KNaHfCl6 (space group P-31c) by r2SCAN+rVV10 → electron DOS mass m_de 18 m₀, electron effective density of states (Nc) at 300 K 1.9e+21 cm⁻³, E_CB2 − E_CB1 0.00 eV, hole mass 14 m₀, density-of-states mass m_d* for holes 23 m₀, effective density of states for holes at T = 300 K 2.7e+21 cm⁻³
Mg2In2Se4S (space group P-3m1), at 300 K by r2SCAN+rVV10 → phonon frequency at 50% of cumulative κ_lat (grain size 100 nm) 54 cm^-1, phonon frequency at 90% of cumulative κ_lat (grain size 100 nm) 87 cm^-1
glassy 70.1ZnO-29.9Ga₂O₃ (mol%) by r2SCAN+rVV10 (remark: a learned potential made the glass; this method failed its lab check; its conductivities tend to be low) → k_AF (T = 100 K) 0.465 W/(m·K), k_AF (T = 150 K) 0.594 W/(m·K), k_AF (T = 200 K) 0.677 W/(m·K), k_AF (T = 250 K) 0.733 W/(m·K), k_AF (T = 400 K) 0.819 W/(m·K), k_AF (T = 500 K) 0.845 W/(m·K)
As2 Mg1 O6 (space group P-31m) by a hybrid's calculation of manganese's light (HSE06 ΔSCF on r2SCAN+U's structure, scaled to measurement) → Mn²⁺ emission energy 2.06 eV
F6 Ge1 W1 (space group R-3) by r2SCAN+U → NN W–F separation 1.98 Å, NN Ge–F separation 2.24 Å
(201) Co2 Fe8 Ga1 surface (space group C2/m) by r2SCAN → specific surface energy 2.37 J m-2
(001) B2 C2 Ca1 surface (space group I4/mcm), top layer half a layer of Ca, then B₂C₂ by r2SCAN → Δz of surface Ca (positive away from the slab center) -0.39 Å
Al5 Mn2 Ti1 (space group I4/mmm) by r2SCAN → NN Mn–Al separation 2.57 Å, NN Ti–Al separation 2.75 Å
Ag1 Ba4 (space group Pm-3m) by PBEsol → lowest optical phonon frequency at Γ (imaginary shown as negative) 34.65 cm^-1
Ba2CuPtO6 (space group P-3m1) by HSE06 → max. abs. magnetic moment per Cu atom (within atomic spheres) 1.00 Bohr magnetons, max. abs. magnetic moment per Pt atom (within atomic spheres) 0.40 Bohr magnetons, max. abs. magnetic moment per O atom (within atomic spheres) 0.23 Bohr magnetons
Cd1 Ge1 In2 N4 (space group I-42m) by Boltzmann equation in r2SCAN+rVV10 → relative coherence contribution to the lattice thermal conductivity at 300 K (BTE, r2SCAN) 0.33 %, κ_L anisotropy (max/min) at 300 K from the r²SCAN phonon BTE 1.13, lattice thermal conductivity along the least conductive direction at 300 K (BTE, r2SCAN) 33.64 W/(m·K), mean relative phonon linewidth at 300 K (BTE, r2SCAN) 0.51 %, directionally averaged lattice thermal conductivity κ_L at 300 K from the r2SCAN phonon BTE 36.54 W/(m·K)
Co5 Cu1 (space group P-62m) by HISS → theoretical electronic band gap 0.00 eV